DFT results

GaAlO3 (space group R3c), temperature: 300, grain: 20 by HSE06 -> lattice thermal conductivity along c at 300 K by the Boltzmann equation in HSE06 18.72 W/(m K)
MgGeTeO6 (space group P-31c), temperature: 300 by HSE06 -> lattice thermal conductivity along c at 300 K by the Boltzmann equation in HSE06 5.86 W/(m K)
NaLiMgSiS4 (space group Pc), temperature: 300 by HSE06 -> lattice thermal conductivity along c at 300 K by the Boltzmann equation in HSE06 3.85 W/(m K)
chalcopyrite ZnSnP2 (space group I-42d), temperature: 300 by HSE06 -> lattice thermal conductivity along c at 300 K by the Boltzmann equation in HSE06 38.86 W/(m K) [measured: thermal conductivity = 4.2 W/(m K) (polycrystal, 300 K, flash thermal diffusivity)]
SiP2 (space group Pnma), temperature: 300 by HSE06 -> lattice thermal conductivity along c at 300 K by the Boltzmann equation in HSE06 22.46 W/(m K)